Values from experiment

## ZnSe (F-43m, 8 atoms per cell, 300 K)
Experimental results
volume of the unit cell: 182 Å³

## Rb2PuCl4O2 (C2/m, 18 atoms per cell, 100 K, diffraction)
Experimental results
volume of the unit cell: 470 Å³

## Tb2Mn2O7 (Fd-3m, 88 atoms per cell)
Experimental results
volume of the unit cell: 992 Å³

## Na4PuH7O9 (P-1, Z = 2, 100 K, diffraction)
Experimental results
volume of the unit cell: 463 Å³

## MgFe2O4 (spinel, Fd-3m, Z = 8)
Experimental results
volume of the unit cell: 590 Å³

## Ag7Hf6F31 (R-3, hexagonal axes, 132 atoms per cell)
Experimental results
volume of the unit cell: 1650 Å³

## TlCl2 (scheelite type, I41/a, Z = 8)
Experimental results
volume of the unit cell: 753 Å³

## NaBr (rocksalt, Fm-3m, 8 atoms per cell)
Experimental results
volume of the unit cell: 209 Å³